DFT results

| Formula | Space group | System | Method | Result | expt. |
|---|---|---|---|---|---|
| cubic sodium iodide (NaI) | Fm-3m, no. 225 | - | DFT (PBEsol) | mean linear thermal expansion coefficient at 300 K 41.08 10⁻⁶/K; mean Grüneisen parameter at 300 K 1.721; heat capacity at constant pressure at 300 K 52.06 J/(mol K); entropy at 298.15 K 97.42 J/(mol K) | linear thermal expansion coefficient 48 10⁻⁶/K (NaCl type), Grüneisen parameter 1.59 (298.15 K, thermodynamic), heat capacity 52.1 J/(mol K) (298.15 K, evaluated compilation), standard entropy 98.53 J/(mol K) (298 K) |
| NiSi3P4 | I-42m | - | a learned potential, quasi-harmonic to first order, at constant pressure, on a structure that the potential relaxed and DFT didn't | heat capacity at constant pressure at 300 K by a learned potential 160.8 J/(mol K) | - |
| tetragonal LaTeCl | P4/nmm, no. 129 | - | r²SCAN+rVV10, quasi-harmonic to first order, at constant pressure, with the electrons' part, if any | heat capacity at constant pressure at 300 K by r2SCAN 73.8 J/(mol K) | - |
| tetragonal ZnNi2Co3 | P4/mmm, no. 123 | - | PET-OMat, harmonic, at constant volume, on a structure that the potential relaxed and DFT didn't | harmonic heat capacity at 298 K by a learned potential 139.8 J/(mol K) | - |
| rock-salt niobium(IV) carbide (NbC) | Fm-3m, no. 225 | - | DFT (PBE) | mean linear thermal expansion coefficient at 300 K 6.321 10⁻⁶/K; mean Grüneisen parameter at 300 K 2.052; heat capacity at constant pressure at 300 K 38.28 J/(mol K); entropy at 298.15 K 36.78 J/(mol K) | linear thermal expansion coefficient 6.84 10⁻⁶/K (face-centred cubic), heat capacity 36.86 J/(mol K) (298.15 K), standard entropy 35.4 J/(mol K) (298 K) |
| cubic NiAcO3 | Pm-3m, no. 221 | temperature: 300 | self-consistent phonons (a learned potential corrected by PBEsol, on DFT's structure as the potential relaxed it when warm) | vibrational entropy at 300 K by SCPH in a potential corrected to PBEsol 117.0 J/(mol K); temperature from which it is stable by SCPH in a potential corrected to PBEsol 0.0 K | - |
| TcSi | P213 | - | PET-OMAD-S (machine-learned potential) | lowest optical phonon at the zone centre (negative if imaginary) 126.5 cm⁻¹; mean linear thermal expansion coefficient at 300 K 7.024 10⁻⁶/K; mean Grüneisen parameter at 300 K 1.762; heat capacity at constant pressure at 300 K 44.10 J/(mol K); entropy at 298.15 K 47.94 J/(mol K) | - |
| hexagonal MnPO3F | P6_3mc, no. 186 | - | a learned potential, harmonic, on a structure that the potential relaxed and DFT didn't | ratio of the lowest phonon gap's upper edge to its lower (1 if there is no gap) by a learned potential 1.27; zero-point energy by a learned potential 86.2 meV per atom; vibrational entropy at 298 K by a learned potential 108.0 J/(mol K) | - |
| Zr4Ni4Pb3Bi | P-43m | - | r²SCAN, quasi-harmonic to first order, at constant pressure, with the electrons' part, if any | heat capacity at constant pressure at 300 K by r2SCAN 292 J/(mol K) | - |
| TiNiSi-type SnPtLa | Pnma, no. 62 | element: Sn | PBEsol, harmonic | ratio of the lowest phonon gap's upper edge to its lower (1 if there is no gap) by PBEsol 1.08; zero-point energy by PBEsol 19.1 meV per atom; vibrational entropy at 298 K by PBEsol 134.7 J/(mol K); mean frequency of Sn's vibrations by PBEsol 129 cm⁻¹; mean force constant of Sn by PBEsol 130 N/m; root-mean-square displacement of Sn along one axis at 0 K by PBEsol 0.0366 Å | - |
| Ti5ON4 | R-3m | - | r²SCAN, harmonic, at constant volume | harmonic heat capacity at 298 K by r2SCAN 189 J/(mol K) | - |
| scheelite-type NaO4I | I4_1/a, no. 88 | - | DFT (PBEsol) | lowest optical phonon at the zone centre (negative if imaginary) 87.03 cm⁻¹; mean linear thermal expansion coefficient at 300 K 36.13 10⁻⁶/K; mean Grüneisen parameter at 300 K 1.444; heat capacity at constant pressure at 300 K 123.54 J/(mol K); entropy at 298.15 K 149.16 J/(mol K) | linear thermal expansion coefficient 49.43 10⁻⁶/K (powder, along c, 273 K, lattice parameters against temperature), standard entropy 163 J/(mol K) (298.15 K) |
| Y6Se5 | C2/m | - | a learned potential, harmonic, at constant volume, on a structure that the potential relaxed and DFT didn't | harmonic heat capacity at 298 K by a learned potential 262 J/(mol K) | - |
| cubic IrNb3 | Pm-3n, no. 223 | - | DFT (PBEsol) | lowest optical phonon at the zone centre (negative if imaginary) 108.3 cm⁻¹; mean linear thermal expansion coefficient at 300 K 5.473 10⁻⁶/K; mean Grüneisen parameter at 300 K 1.651; heat capacity at constant pressure at 300 K 97.04 J/(mol K); entropy at 298.15 K 132.84 J/(mol K) | - |
| 2H-CuAlO2 | P63/mmc | - | r²SCAN, harmonic | ratio of the lowest phonon gap's upper edge to its lower (1 if there is no gap) by r2SCAN 1; zero-point energy by r2SCAN 78.1 meV per atom; vibrational entropy at 298 K by r2SCAN 64.4 J/(mol K) | CuAlO2 (R-3m): standard entropy 67 J/(mol K) (298 K) |
| ZB gallium monoarsenide (GaAs) | - | under 2 GPa | DFT (PBEsol) | mean linear thermal expansion coefficient at 300 K 4.924 10⁻⁶/K; mean Grüneisen parameter at 300 K 0.668; heat capacity at constant pressure at 300 K 46.42 J/(mol K); entropy at 298.15 K 65.32 J/(mol K) | GaAs (F-43m) at ambient pressure: linear thermal expansion coefficient 5.73 10⁻⁶/K (300 K), Grüneisen parameter 0.72 (298 K); GaAs (zincblende, F-43m) at ambient pressure: heat capacity 50.6 J/(mol K) (300 K), standard entropy 64.2 J/(mol K) (298.15 K) |
| antifluorite dimagnesium germanide (Mg2Ge) | Fm-3m, no. 225 | under 1.5 GPa | DFT (PBE) | lowest optical phonon at the zone centre (negative if imaginary) 220.8 cm⁻¹; mean linear thermal expansion coefficient at 300 K 14.44 10⁻⁶/K; mean Grüneisen parameter at 300 K 1.366; heat capacity at constant pressure at 300 K 70.44 J/(mol K); entropy at 298.15 K 88.14 J/(mol K) | Mg2Ge (Fm-3m) at ambient pressure: linear thermal expansion coefficient 15 10⁻⁶/K (300 K, quoted from Chung et al.), Grüneisen parameter 1.38 (high-temperature value, thermal expansion), heat capacity 16.62 cal/(mol K) (298 K), standard entropy 20.67 cal/(mol K) (298 K) |
| orthorhombic Ta3Ra2RbO10 | Amm2, no. 38 | - | r²SCAN, harmonic | ratio of the lowest phonon gap's upper edge to its lower (1 if there is no gap) by r2SCAN 1; zero-point energy by r2SCAN 57.2 meV per atom; vibrational entropy at 298 K by r2SCAN 387 J/(mol K) | - |
| AuCu3-type ScIn3 | Pm-3m | - | r²SCAN, harmonic | ratio of the lowest phonon gap's upper edge to its lower (1 if there is no gap) by r2SCAN 1; zero-point energy by r2SCAN 20.9 meV per atom; vibrational entropy at 298 K by r2SCAN 170.0 J/(mol K) | - |
| tetragonal BeLiP | P4/nmm, no. 129 | - | PET-OMAD-S (machine-learned potential) | lowest optical phonon at the zone centre (negative if imaginary) 203.0 cm⁻¹; mean linear thermal expansion coefficient at 300 K 20.58 10⁻⁶/K; thermal expansion coefficient across the c axis at 300 K 18.08 10⁻⁶/K; thermal expansion coefficient along the c axis at 300 K 25.58 10⁻⁶/K; mean Grüneisen parameter at 300 K 1.405; heat capacity at constant pressure at 300 K 61.23 J/(mol K) | - |
| trigonal Zn2SrAs2 | P-3m1, no. 164 | - | PET-OMAD-S (machine-learned potential) | lowest optical phonon at the zone centre (negative if imaginary) 69.15 cm⁻¹; mean linear thermal expansion coefficient at 300 K 15.73 10⁻⁶/K; thermal expansion coefficient across the c axis at 300 K 14.72 10⁻⁶/K; thermal expansion coefficient along the c axis at 300 K 17.75 10⁻⁶/K; mean Grüneisen parameter at 300 K 1.489; heat capacity at constant pressure at 300 K 122.35 J/(mol K) | - |
| GeIr2Se3 | R-3 | element: Ge | a learned potential, harmonic, at constant volume, on a structure that the potential relaxed and DFT didn't | harmonic heat capacity at 298 K by a learned potential 139.8 J/(mol K) | - |
| rock-salt CaS | Fm-3m | at 3 GPa | PET-OMAD-S (machine-learned potential) | mean linear thermal expansion coefficient at 300 K 13.25 10⁻⁶/K; mean Grüneisen parameter at 300 K 1.582; heat capacity at constant pressure at 300 K 46.42 J/(mol K); entropy at 298.15 K 53.70 J/(mol K) | CaS (Fm-3m) at ambient pressure: heat capacity 47.4 J/(mol K) (single crystal, 298 K), standard entropy 13.5 cal/(mol K) (crystalline solid, 298.15 K, low-temperature calorimetry); CaS (rock salt, Fm-3m) at ambient pressure: linear thermal expansion coefficient 17 10⁻⁶/K (298 K) |
| orthorhombic NaK2P | Cmcm, no. 63 | element: Na | PBEsol, harmonic, at constant volume | harmonic heat capacity at 298 K by PBEsol 96.4 J/(mol K) | - |